Formula  Symmetry  System  Functional  Remark  Result  measured
InTe  -  2D sheet, two layers, turned 180°, Te over a hollow  LDA (VWN)  doubtful: it includes the strain energy of another functional's geometry  interlayer binding energy of the bilayer 0.187 J m-2  -
fcc Al  -  -  DFT (PBE)  -  DOS near E$_F$ (about ±0.2 eV) 0.388 states/eV per atom; average v$_F$ 14.98 10⁵ m/s; direction-averaged Drude plasma frequency 12.40 eV; directionally averaged resistivity–mean free path product 5.058 10⁻¹⁶ Ω m²  plasma energy = 14.9 eV, product of resistivity and mean free path = 7.6 10⁻¹⁶ Ω m² (single crystal, by Fuchs' model, residual resistivity against thickness)
Hf$_2$N  P-3m1  -  PET-OMAD, quasi-harmonic to first order (on a structure that the potential relaxed and DFT didn't)  -  average linear thermal expansion coefficient at room temperature (machine-learning potential) 7.1 ppm/K; mean α$_L$ (ML potential, 300–1000 K) 7.8 ppm/K; MLIP-predicted mode-averaged Gruneisen parameter at room temperature 1.51; MLIP-predicted coefficient of thermal expansion α$_a$ at room temperature 6.4 ppm/K; b-axis CTE at room temperature (ML potential) 6.4 ppm/K; α$_c$ (300 K, MLIP) 8.3 ppm/K  -
2H-CSi  -  -  DFT (PBE)  -  calculated minimum vertical band gap 3.970 eV  CSi (cubic, F-43m): smallest direct gap = 6.0 eV (300 K)
BHS$_2$  Cc  -  r2SCAN meta-GGA  -  volumetric mass density 2.26 g/cm3; E$_{hull}$ (compound itself excluded from the hull) 78 meV/atom; atomization energy per atom 3.94 eV per atom  -
Hf2SSe3  P-3m1  sheet, 1 layer  r2SCAN+D3(BJ)  -  energy of cleavage 0.3 J m-2  -
Ta4MoC5  I4/m  compare: mixture  RPBE against the same mixture  -  RPBE formation energy with respect to the mixture of competing phases 55 meV/atom  -
BaNa$_2$SnTe$_4$  I-42m  -  HSEsol  -  calculated bandgap 1.1 eV  -
CrHoO$_4$  I4$_1$/amd  -  DFT (PBE)  4f moments left out  net spin moment 0.2 μ_B/atom  -
AgLi  Pnma  -  PBEsol, quasi-harmonic to first order  -  orientationally averaged linear TEC α at room temperature (GGA-PBEsol) 24.7 ppm/K; Grüneisen γ (PBEsol, 300 K) 1.45  -
BeP2N4  Fd-3m  temperature: 300, bands: hse06, carriers: electrons, doping: 19  strained cells' stresses (r2SCAN)  -  P-wave modulus (AMSET input) 650 GPa  -
cubic Laves phase Al$_2$La  -  -  r2SCAN meta-GGA  -  room-temperature resistivity 51 μΩ-cm  -